Computed values

formula  space group  system  theory  harmonic vibrational heat capacity at T = 298 K using a machine-learning force field (MLFF) [J/(mol K)]  experiment
GaPdAg3O4  P-1  -  PET-MAD, harmonic, at constant volume, on a structure that the potential relaxed and DFT didn't  184.5  -
SnIn2O4  P2_1/c  -  PET-MAD, harmonic, at constant volume, on a structure that the potential relaxed and DFT didn't  141.4  -
SrO2  I4/mmm  -  a learned potential, harmonic, at constant volume, without any electrons' part, on a structure that the potential relaxed and DFT didn't  63.6  heat capacity 69 J/(mol K) (298 K)
SnNi2Co15  Cmcm  -  a learned potential, harmonic, at constant volume, without any electrons' part, on a structure that the potential relaxed and DFT didn't  418  -
MoHf3Mg  P3  -  PET-MAD, harmonic, at constant volume, on a structure that the potential relaxed and DFT didn't  120.0  -
Ta2BiS7  P2_1/m  -  PET-MAD, harmonic, at constant volume, on a structure that the potential relaxed and DFT didn't  225  -
pyrochlore Sn2Lu2O7  -  element: Lu  a learned potential, harmonic, at constant volume, on a structure that the potential relaxed and DFT didn't  210  heat capacity 212.4 J/(mol K) (powder, 298.15 K, adiabatic calorimetry)
Ag3PrTe3  R-3  -  a learned potential, harmonic, at constant volume, without any electrons' part, on a structure that the potential relaxed and DFT didn't  171.5  -
ilmenite-type MgGeO3  R-3  -  a learned potential, harmonic, at constant volume, on a structure that the potential relaxed and DFT didn't  86.0  -
FeP3N6  Ibam  -  PET-OMat, harmonic, at constant volume, on a structure that the potential relaxed and DFT didn't  142  -
TiMg3Se5  P2_1/m  -  PET-MAD, harmonic, at constant volume, on a structure that the potential relaxed and DFT didn't  211.5  -
WHf2B6  R-3m  -  a learned potential, harmonic, at constant volume, without any electrons' part, on a structure that the potential relaxed and DFT didn't  145.8  -
Co2LaF7  P2_1  -  PET-OMat, harmonic, at constant volume, on a structure that the potential relaxed and DFT didn't  221  -
SrHf2CoP4  R3m  -  PET-OMat, harmonic, at constant volume, on a structure that the potential relaxed and DFT didn't  180.0  -
GaTi2Si3  Amm2  -  a learned potential, harmonic, at constant volume, without any electrons' part, on a structure that the potential relaxed and DFT didn't  130.2  -
WSiO5  P4/n  -  a learned potential, harmonic, at constant volume, without any electrons' part, on a structure that the potential relaxed and DFT didn't  114.1  -